| compound | space group | functional | ΔHf [eV per atom] | expt. |
|---|---|---|---|---|
| YPt2Zn4 | #139 | DFT-r2SCAN | -0.60 | - |
| beta′-AgZn | - | revTPSS | -0.07 | formation enthalpy -13 kJ/mol |